tetragonal PaI₄Cl (space group I4/m) was studied in r2SCAN+rVV10, where its electron effective mass equals 9.60 m_e.
Within PET-OMAD-S+D3(BJ) (machine-learned potential), BF2 (space group P21/c) (at 1 GPa) (remark: doubtful: it relaxed to a cell whose proportions differ from the given one's by over 8%) is found to have a lowest ω_opt(Γ) (< 0 if imaginary) of 50.86 1/cm.
zincochromite (zinc chromite) was studied in Boltzmann equation in r2SCAN+U, where its proportion of κ_lat due to intermode phonon tunnelling at room temperature (Boltzmann transport, r²SCAN+U) equals 1.00 % and its mean phonon Γ/ω at room temperature (r2SCAN+U BTE) equals 0.50 %.
Within DFT (r2SCAN), orthorhombic Ru₂ScB₃ (space group Cmcm) is found to have a modulus of elasticity in shear of 156 GPa, an elastic modulus (E) of 390 GPa, a ν of 0.25, a crystal density of 7.35 g/cc, an incompressibility K of 257 GPa and an A_U of 0.05.
orthorhombic Bi₂CdSr₂ (space group Cmc2₁) was studied in DFT (PBEsol), where its bulk modulus K equals 29 GPa.
a Sr₃SnO(110) (Pm3̄m)/ZnSe(110) (F4̄3m) junction was studied in r2SCAN+rVV10 (remark: this method failed a lab check: work of separation), where its work of interfacial separation equals 1.12 J/m².
orthorhombic YSi₂N₃ (space group Pba2) was studied in DFT (r2SCAN), where its atomic volume equals 12.8 Å^3/atom.
In the lab, Ni3Fe (Pm-3m) shows an ordered moment of 2.97 μB (Cu3Au type (L1_2), for Fe, 298 K, neutron diffraction and magnetization) and an ordered moment of 0.6 μB (for Ni, ordered alloy, neutron diffraction and magnetization). Within r2SCAN+rVV10, L12 Ni₃Fe is found to have a spin magnetic moment of Fe of 3.18 Bohr magnetons and a spin magnetic moment of Ni of 0.81 Bohr magnetons.
Within r2SCAN with HSE06 band edges, Vac(P) in orthorhombic AlLiK₂P₂ (space group Ibam) (in the growth that favours it most) is found to have a defect formation energy at the valence band maximum (q = +3) of -0.25 eV, a defect formation energy at the valence band maximum (q = +2) of -0.41 eV, a defect formation energy at the valence band maximum (q = +1) of -0.03 eV, a defect formation energy at the valence band maximum (q = 0) of 1.82 eV, a defect formation energy at the valence band maximum (q = -1) of 4.42 eV and a defect formation energy at the valence band maximum (q = -2) of 7.38 eV.
1L-GeSe contacted by TiTe₂ was studied in r2SCAN+rVV10, where its work per unit area to rigidly separate the interface equals 0.331 J/m², its vertical distance between the monolayer and the surface equals 3.41 angstrom, its work function Φ of the contact equals 5.01 eV and its E_vac(with sheet) − E_vac(without sheet) equals -0.0912 eV.
In the lab, ZrRe2 (P63/mmc) shows an electron–phonon coupling constant of 0.69 (hexagonal C14 Laves (MgZn2-type), by McMillan's formula, heat capacity and Tc with McMillan inversion). ZrRe2 (space group P63/mmc) was studied in DFT (r2SCAN), where its Drude plasma energy equals 4.2 eV, its root mean square electron velocity on the Fermi surface equals 0.40 ×10⁶ m/s, its sum of the spin-up and spin-down DOS at the Fermi energy equals 0.73 per eV per atom, its dimensionless electron–phonon coupling (EPC) strength λ equals 0.96, its electron–phonon transport coupling constant λ_tr equals 0.99 and its phonon energy ħω where cumulative λ_tr(ω) reaches λ_tr/2 equals 14 meV.
tetragonal EuB₂ (space group I4/mmm) was studied in hybrid DFT (HSE06) (remark: not the ground state), where its theoretical electronic band gap equals 0.00 eV.